Calculations on Ge3Lu5 (P63/mcm, no. 193) with DFT (r2SCAN) yield a formation energy of -0.87 eV per atom. Measurements on it find a formation enthalpy of -744.8 kJ/mol (298.15 K).
With DFT (r2SCAN), we obtain for BaCl2Cu2O6Te2 (P21, no. 4) a bulk over shear modulus of 2.02, a longitudinal sound speed of 3.86 km/s, a transverse sound speed of 2.11 km/s, a mean sound speed of 2.35 km/s, a Debye temperature of 269 K and a minimum lattice thermal conductivity of 0.66 W/(m K).
Calculations on CaHF (Pmmn) with LAK yield a computed band gap of 3.17 eV.
With r2SCAN+U, we obtain for Be2F8PuTl (P-1, no. 2) an energy above hull of 67 meV/atom and a density of 5.84 g/cm³.
With DFT-PBEsol, we obtain for LaMo2Si2C (P4/mmm) (+1.6% uniaxial strain along [110]) a lowest optical phonon at the zone centre (negative if imaginary) of 120.5 cm⁻¹.
Calculations on ZnZr2 (I4/mcm, no. 140) with DFT (r2SCAN) yield a colour CIELAB (L*) of 82, a colour CIELAB (a*) of -1, a colour CIELAB (b*) of 2 and a colour CIELAB (C*) of 2.
With DFT (r2SCAN), we obtain for LaNi2Sn4Sr (Amm2, no. 38) a shear modulus of 36.7 GPa, a Young's modulus of 94.3 GPa, a Poisson ratio of 0.28, a density of 7.10 g/cm³, a hydrostatic bulk modulus of 72.0 GPa and a universal anisotropy index of 0.30.
With hybrid DFT (HSE06), we obtain for Cs2MoOBr5 (I4mm) (+3% biaxial strain in the (001) plane) a largest spin moment on one atom of 0.483 μB, an energy relative to the unstrained cell of 2.106 meV/atom and a mean in-plane stress, positive in tension of 0.296 GPa.
With DFT (r2SCAN), we obtain for La3YTi4O14 (R-3m) a formation energy of -3.59 eV per atom.
With DFT (r2SCAN), we obtain for LaRuZn4 (Pmma, no. 51) a mean Bader basin volume (La) of 23.0 Å³, a mean Bader basin volume (Ru) of 19.5 Å³ and a mean Bader basin volume (Zn) of 16.8 Å³.
Calculations on AgAu2Mg3Sc2 (P-4m2, no. 115) with DFT (r2SCAN) yield an elastic constant (C11) of 150 GPa, an elastic constant (C12) of 30.4 GPa, an elastic constant (C13) of 68.9 GPa, an elastic constant (C33) of 105 GPa, an elastic constant (C44) of 58.3 GPa and an elastic constant (C66) of 18.3 GPa.
With optB88-vdW, we obtain for La2PtAl3 (R-3m) a lowest optical phonon at the zone centre (negative if imaginary) of 78.17 cm⁻¹.
Calculations on OS4Sr5 (I4, no. 79) with DFT (r2SCAN) (remark: signs depend on the cell's orientation) yield a second-harmonic coefficient (d33) of 1.73 pm/V and a second-harmonic coefficient (d31) of -0.14 pm/V.
With r2SCAN+U, we obtain for AgCu2O6Te (C2/c, no. 15) a mean Bader basin volume (Ag) of 18.8 Å³, a mean Bader basin volume (Cu) of 12.1 Å³, a mean Bader basin volume (Te) of 9.2 Å³ and a mean Bader basin volume (O) of 13.7 Å³.
With r2SCAN+rVV10, we obtain for Y4GeTe3 (I4/mmm) a computed band gap of 0.00 eV.
With r2SCAN+rVV10 with HSE06 band edges, we obtain for TaN (11-20) (P-6m2) on top of cubic ZrO2 (110) (remark: this method failed a lab check: a barrier's change between two metals on one substrate) an electron barrier of 0.787 eV and a hole barrier of 4.21 eV.
With r2SCAN+U, we obtain for CsNa2MoF6 (P21/c) an electron mass (along b) of 0.55 m_e, an electron mass (at 7° from the normal to the ab plane) of 0.57 m_e and an electron mass (at 7° from a) of 0.61 m_e.
With DFT-PBEsol, we obtain for Be2SSe4Zn3 (I-4m2, no. 119) a formation energy of -0.73 eV per atom.
Calculations on S2Se4Zr3 (P-3m1, no. 164) (-2% biaxial strain in the (0001) plane) with GFN1-xTB (tight binding) (remark: doubtful: it relaxed to a cell whose proportions differ from the given one's by over 8%; without LO-TO splitting) yield a highest zone-center phonon frequency of 282 cm⁻¹.
With DFT (r2SCAN), we obtain for Mg3Rh2Sr2 (C2/m, no. 12) a width of hyperbolic range of 0.00 eV and a mean interband ε2 from 800 to 2500 nm of 33.
With DFT-PBEsol, we obtain for BaGa2Te4 (P4/nbm, no. 125) a computed band gap of 0.28 eV.
Calculations on the neutral V_La defect in monoclinic lanthanum orthotantalate (La-rich) with DFT (r2SCAN) yield a formation energy of 13.76 eV.
With hybrid DFT (HSE06), we obtain for the Ag_i defect in Ag3AuSe2 (I4132, no. 214) a transition level above valence band (+1/0) of 0.89 eV and a transition level below conduction band (+1/0) of 0.00 eV.
Calculations on C4Cl4S3 (P-1) (at 2 GPa) with GW (G₀W₀@PBE) yield a computed band gap of 3.93 eV.
Calculations on Be4CdTe5 (I-4, no. 82) (temperature: 900, bands: hse06, carriers: electrons, doping: 19) with phonons at Γ and the response to a field (r2SCAN+rVV10) yield a static permittivity, as AMSET was given it of 8.9 and a polar phonon's effective energy of 35 meV.
With r2SCAN+SOC, we obtain for CuNi2Ru (P4/mmm, no. 123) a spin magnetisation of 0.23 T.
With vdW-DF3-opt1, we obtain for the neutral Rh_Pt defect in PtRh3 (P63/mmc, no. 194) (24-atom cell) a density of states within about 0.4 eV of the Fermi level of 1.799 states/eV per atom.
With r2SCAN, corrected for spin-orbit coupling, we obtain for rhombohedral Bi2Se3 (R-3m) a computed band gap of 0.22 eV. Experimentally, Bi2Se3 (R-3m) has a band gap of 0.29 eV.
Calculations on gamma-Ge3N4 (Fd-3m) with vdW-DF-cx yield an elastic constant C33 of 372 GPa, an elastic constant C44 of 222 GPa and an elastic constant C66 of 222 GPa.
With r2SCAN+rVV10, we obtain for HISeTl2 (P21/m, no. 11) an electron mass (at 6° from a) of 0.42 m_e and an electron mass (across that direction) of 0.25 m_e.
Calculations on SnGe5C2 (R3m) (-0.75% biaxial strain in the (0001) plane) with DFT (r2SCAN) yield a density of states within about 0.2 eV of the Fermi level of 0.057 states/eV per atom, an energy relative to the unstrained cell of 1.253 meV/atom and a mean in-plane stress, positive in tension of -1.445 GPa.
Calculations on lithium tungsten oxide-I (at 300 K) with DFT (r2SCAN) yield a lattice thermal conductivity within one 100 nm grain (a) of 2.0 W/(m K), a lattice thermal conductivity within one 100 nm grain (b) of 2.0 W/(m K) and a lattice thermal conductivity within one 100 nm grain (c) of 2.8 W/(m K).